Simulation summary

DFT-PBEsol gives Sc2GaN3 (P-3m1) a calculated smallest valence-to-conduction band gap at the same k-point of 1.930 eV. mBJ gives MgHgSe2 (P3m1) a calculated smallest valence-to-conduction band gap at the same k-point of 1.193 eV. Experimentally, CdS (P63mc) at ambient pressure has a band gap of 2.4 eV (bulk). SCAN gives wurtzite cadmium sulfide (P63mc) (at p = 2 GPa) a calculated smallest valence-to-conduction band gap at the same k-point of 1.646 eV. PBE0@PBE predicts that Ca3NSb (Pm-3m) ((111) biaxial strain, ε = -3%) has a calculated smallest valence-to-conduction band gap at the same k-point of 1.841 eV. In the lab, LaScO3 (Pnma) shows a band gap of 6.0 eV (onset of optical conductivity). HSEsol predicts that LaScO3 (lanthanum scandate) (P-6m2) has a calculated smallest valence-to-conduction band gap at the same k-point of 3.316 eV. HSE06@PBE gives the (10-10) surface of wurtzite SiGe (P63mc) (6.8 Å film, hydrogen-capped) (remark: doubtful: the k-mesh, or the interpolation on it, may be too coarse) a calculated smallest valence-to-conduction band gap at the same k-point of 1.735 eV. Measurements on RbH (Fm-3m) find a band gap of 4.91 eV (powder, optical transmission). HSE06@PBE predicts that rock salt rubidium hydride (Fm-3m) has a calculated smallest valence-to-conduction band gap at the same k-point of 3.865 eV. PBE0@PBE predicts that cubic rubidium sulfide ((001) biaxial strain, ε = +1.6%) has a calculated smallest valence-to-conduction band gap at the same k-point of 4.097 eV. In the lab, unstrained GaN (wurtzite, P63mc) shows a band gap of 3.4 eV (optical). GW (G0W0 from PBEsol) gives wurtzite GaN (P63mc) (-3% biaxial strain in the (0001) plane, other dimensions held) a calculated smallest valence-to-conduction band gap at the same k-point of 3.491 eV. Measurements on In0.5Ga0.5N (alloy, wurtzite, P63mc) find a band gap of 1.75 eV (film, 295 K, optical absorption). DFT-PBEsol gives GaInN2 (R-3m) a calculated smallest valence-to-conduction band gap at the same k-point of 0.468 eV. GFN1-xTB (tight binding) gives wurtzite germanium carbide (P63mc) (at p = 4.5 GPa) a calculated smallest valence-to-conduction band gap at the same k-point of 3.296 eV. PBE0@PBE predicts that the (0 0 1) facet of NaPF6 (sodium hexafluorophosphate) (Fm-3m) (t_film = 7.8 Å) has a calculated smallest valence-to-conduction band gap at the same k-point of 10.31 eV. Experiment gives bulk PbI2 (P-3m1) a band gap of 2.32 eV (298 K, direct). PBE0@PBE predicts that a sheet of 2H-PbI2 (P-3m1) (3 layers) has a calculated smallest valence-to-conduction band gap at the same k-point of 3.748 eV. As measured, unstrained ScNbO4 (monoclinic wolframite-type, P2/c) has a band gap of 4.8 eV (powder, UV-vis diffuse reflectance). DFT (LDA) gives ScNbO4 (scandium niobate) (P-4m2) (same cell size and shape as YNbO4) a calculated smallest valence-to-conduction band gap at the same k-point of 2.072 eV. HSE06@PBE gives anti-La2O3-type Mg3Sb2 ([11-20] axis strained uniaxially by -1.5%) a calculated smallest valence-to-conduction band gap at the same k-point of 1.810 eV. HSE06@PBE predicts that Ge2ZrHfO6 (Pmm2) has a calculated smallest valence-to-conduction band gap at the same k-point of 3.128 eV. GW (G0W0 from PBEsol) gives Ti2Pt2GeSi (P-4m2) (+4.5% shear deformation between [001] and [110]) a calculated smallest valence-to-conduction band gap at the same k-point of 1.087 eV. PBE+D3(BJ) gives H2CdO2 (P-3m1) ((0001) biaxial strain, ε = -1.6%) a calculated smallest valence-to-conduction band gap at the same k-point of 2.047 eV. In the lab, unstrained InP (zinc blende, F-43m) shows a band gap of 1.34 eV (300 K). GW (G0W0 from PBEsol) predicts that InP (indium phosphide) ((111) biaxial strain, ε∥ = +1.5%, ε⊥ = 0) has a calculated smallest valence-to-conduction band gap at the same k-point of 0.906 eV. When BN (hexagonal layered, P63/mmc) is measured, the smallest direct gap is 6.36 eV (film, 300 K, photocurrent excitation spectroscopy). DFT (LDA) predicts that BN (boron nitride) (F-43m) has a calculated smallest valence-to-conduction band gap at the same k-point of 8.666 eV. HSE06@PBE gives Ga3AlP4 (I-42m) a calculated smallest valence-to-conduction band gap at the same k-point of 2.292 eV. DFT-r2SCAN predicts that Al4PSb3 (R3m) (same cell size and shape as Al4PAs3) has a calculated smallest valence-to-conduction band gap at the same k-point of 0.993 eV. DFT-PBEsol gives InAl2P2As (P3m1) a calculated smallest valence-to-conduction band gap at the same k-point of 1.067 eV. DFT-HSE06 gives half-Heusler ScNiSb (F-43m) (+2.4% uniaxial strain along [001]) a calculated smallest valence-to-conduction band gap at the same k-point of 1.573 eV. DFT-r2SCAN predicts that MgZn2Te3 (P3m1) has a calculated smallest valence-to-conduction band gap at the same k-point of 1.960 eV. DFT-PBE predicts that the (11-20) facet of GaAl2P3 (P3m1) (t_film = 7.7 Å) has a calculated smallest valence-to-conduction band gap at the same k-point of 1.577 eV. Experiment gives unstrained In2Ge2O7 (C2/m) a band gap of 4.43 eV. mBJ predicts that thortveitite-type In2Ge2O7 (C2/m) (+3.6% biaxial strain in the (010) plane, other dimensions held) has a calculated smallest valence-to-conduction band gap at the same k-point of 3.369 eV. As measured, InGa3N4 (alloy, P63mc) has a band gap of 2.55 eV (film, 105 nm, 295 K, optical transmission). GLLB-SC predicts that famatinite-type InGa3N4 has a calculated smallest valence-to-conduction band gap at the same k-point of 1.975 eV. Experiment gives unstrained PbTe (rocksalt, Fm-3m) a smallest direct gap of 0.32 eV (300 K). PBEsol0 predicts that altaite (lead telluride) ((001) biaxial strain, ε = +1%) has a calculated smallest valence-to-conduction band gap at the same k-point of 1.566 eV. PBE0@PBE gives Ga3Al5As8 (P3m1) (-1.2% biaxial strain in the (11-20) plane) a calculated smallest valence-to-conduction band gap at the same k-point of 2.237 eV. GFN1-xTB (tight binding) gives GeSi2 (C2/m) ((001) biaxial strain, ε∥ = +3%, ε⊥ = 0) a calculated smallest valence-to-conduction band gap at the same k-point of 0.806 eV. HSE06@PBE gives Ge3SiO8 (R-3) a calculated smallest valence-to-conduction band gap at the same k-point of 3.367 eV.